{"formula": "copper(I) tetracyanoborate", "sg": "P-43m", "xc": "r2SCAN", "bulk modulus [GPa]": 68}
{"formula": "NpRu2Si2", "sg": "I4/mmm", "xc": "PBEsol", "bulk modulus [GPa]": 174}
{"formula": "YFeAl", "sg": "Amm2", "xc": "r2SCAN", "bulk modulus [GPa]": 82}
{"formula": "ZnAl4P4S", "sg": "P3m1", "xc": "r2SCAN", "bulk modulus [GPa]": 87}
{"formula": "Np2S5", "sg": "P4_2/nmc", "xc": "PET-OMat-S (machine-learned potential)", "bulk modulus [GPa]": 78}
{"formula": "Y2FeC2", "sg": "Pnma", "xc": "r2SCAN", "bulk modulus [GPa]": 108}
{"formula": "PrAgO", "sg": "P4/nmm", "xc": "MACE-MPA-0 (machine-learned potential)", "bulk modulus [GPa]": 64}
{"formula": "LaPd3B", "sg": "P4mm", "xc": "r2SCAN", "bulk modulus [GPa]": 142}
{"formula": "BaMoO3(SeO3)", "sg": "P2_1/c", "xc": "r2SCAN", "bulk modulus [GPa]": 58}
{"formula": "orthorhombic indium vanadate", "xc": "revPBE+D3", "bulk modulus [GPa]": 77, "measured": "bulk modulus 69 GPa (powder, synchrotron X-ray diffraction in a diamond-anvil cell)"}
{"formula": "Ca3NBr3", "sg": "P21/m", "xc": "r2SCAN+rVV10", "bulk modulus [GPa]": 36}
{"formula": "Sr4Ti3GeO12", "sg": "R-3m", "xc": "r2SCAN", "bulk modulus [GPa]": 191}
{"formula": "CaMg5", "sg": "P-62m", "xc": "r2SCAN", "bulk modulus [GPa]": 27}
{"formula": "ZnAl2Se4", "sg": "Fd-3m", "xc": "r2SCAN", "bulk modulus [GPa]": 76, "measured": "ZnAl2Se4 (defect chalcopyrite, I-4): bulk modulus 43.7 GPa (second-order Birch-Murnaghan fit, high-pressure X-ray diffraction)"}
{"formula": "AuGeSb", "sg": "C2", "xc": "r2SCAN+rVV10", "bulk modulus [GPa]": 66}
{"formula": "BaPt4Bi12", "sg": "Im-3", "xc": "r2SCAN+rVV10", "bulk modulus [GPa]": 75}